At the r2SCAN meta-GGA level, PtAsP (P213) (remark: signs depend on the cell's orientation) shows a second-order non-linear optical coefficient d14 of -24.6 pm/V.
According to r2SCAN+rVV10 with HSE06 band edges, the point defect Er_Pr in ErPrH2Cl4 (P-6m2) (equilibrated with the crystal's decomposition phases) (remark: Its formation energy is below zero at every Fermi level, so either the crystal takes up this defect in bulk, or a competing phase that would limit it isn't listed) has an E_f(q = +1, EF = E_VBM) of -1.19 eV and an E_f(q = 0, EF = E_VBM) of -0.13 eV.
At the r2SCAN meta-GGA level, W7Ta (Im-3m) shows a 450 nm reflectance of 53 %, a 550 nm reflectance of 54 %, a 633 nm reflectance of 58 % and a 650 nm reflectance of 58 %.
At the HSE06 hybrid DFT level, the (102) surface of Ru2Ge3 (P-4c2) (ending in Ge over Ge and 2 Ru, from the bulk band edges) shows a surface electron affinity χ of 3.38 eV.
According to r2SCAN with HSE06 band edges, the point defect F_S in Pd2BaS4 (P2_1/m) (Wyckoff 2e, fractional coordinates (0.8, 0.25, 0.51), defect formation energy minimized over allowed chemical potentials) has an E_form (EF at midgap) of 1.60 eV.
According to r2SCAN meta-GGA, PdNi9Co2 (P4/mmm) has an ωp of 6.09 eV, a Fermi velocity vF (rms) of 3.81 ×10⁵ m/s, a ρλ of 7.23 ×10⁻¹⁶ Ω m², a min. plasma freq. of 6.07 eV, a maximum plasma frequency of 6.10 eV and a ρλ product along the best axis of 7.10 ×10⁻¹⁶ Ω m².
According to r2SCAN+rVV10, CsPr2Ag3Te5 (Cmcm) has a one-dimensional rms displacement of Cs atoms at 0 K of 0.048 Å, a one-dimensional rms displacement of Ag atoms at 0 K of 0.051 Å, a one-dimensional rms displacement of Pr atoms at 0 K of 0.039 Å and a one-dimensional rms displacement of Te atoms at 0 K of 0.040 Å.
According to r2SCAN meta-GGA, BaBe2(BO3)2 (Fddd) has a mean Ba on-site force constant of 84 N/m, a mean Be on-site force constant of 269 N/m, a mean B on-site force constant of 663 N/m and a mean O on-site force constant of 373 N/m.
At the DFT (PBEsol) level, Na3Ba3As2Bi (P-62m) shows a frequency of the lowest Γ-point optical mode (negative values denote imaginary frequencies) of 57.63 cm-1.
At the r2SCAN meta-GGA level, the (001) surface plane of α-zinc pyrovanadate (outermost layer Zn, subsurface O) shows a shift of the outer Zn atoms toward the vacuum, relative to the slab midplane of -0.77 Å.
At the HSE06 hybrid DFT level, As on N's site next to Be on Ga's site in wurtzite GaN (P63mc) (remark: As_N–Be_Ga can rearrange into a lower defect; shallow levels aren't counted) shows a lower limit of the stable charge-state range of -1 e.
At the HSE06 hybrid DFT level, AgCaSiGe2 (I4mm) shows a density of states within about 0.2 eV of the Fermi energy of 0.202 states/eV per atom.
According to r2SCAN+rVV10, CuYbK2Cl6 (Fm-3m) has a N(EF) with SOC of 0.53 per eV per atom.
At the DFT (PBE) level, C15 Co2Zr (Fd-3m) shows a heat of formation of -0.33 eV/atom. In the lab, Co2Zr (Fd-3m) shows a formation enthalpy of -107 kJ/mol (298 K, direct synthesis calorimetry).
At the HSE06 hybrid DFT level, Pt7SbS8 (C2) (small pair separation) shows a theoretical max. energy gap near EF of 0.481 eV and a theoretical electronic gap between occupied and empty levels of 0.481 eV.
According to anisotropic Eliashberg theory in r2SCAN, Al4Ta2Y (I4/mmm) has a superconducting transition temperature from anisotropic Eliashberg theory with the r2SCAN functional of 0.0 K.
At the HSE06 hybrid DFT level, RbH2Cl3 (C2/c) shows a theoretical energy band gap of 6.79 eV.
According to r2SCAN meta-GGA, the 193Ir Mössbauer spectrum of IrZrB4 (Pbam) has an iridium isomer shift referenced to metallic iridium of -0.31 mm/s.
At the HSE06 hybrid DFT level, V2CoK2RbO8 (C2/m) shows a theoretical energy band gap of 2.58 eV.
At the HISS level, copper germanium selenide (Cc) shows a mean atomic volume of 21.6 Å³/atom. In the lab, it shows a volume of 21.48 Å³/atom (293 K, diffraction).
According to rev-vdW-DF2, the point defect W_Mo in Rh4Mo (C2/m) (1 out of 6) (remark: doubtful: it includes the strain energy of another functional's geometry) has a substitution energy E_sub of -0.14 eV.
At the r2SCAN+rVV10 level, SnCdSbAs (Cc) shows a D(EF) of 0.003 per eV per atom.
At the DFT (PBEsol) level, the point defect Pb_Ru in Ru2ZrBa3O9 (P6_3/mmc) (1 out of 4) shows a substitution energy E_sub of 1.77 eV.
According to DFT (PBEsol), the (110) surface plane of IrMoZrHf (F-43m) (d_slab = 6.9 Å) has an E_vac − EF of 4.41 eV.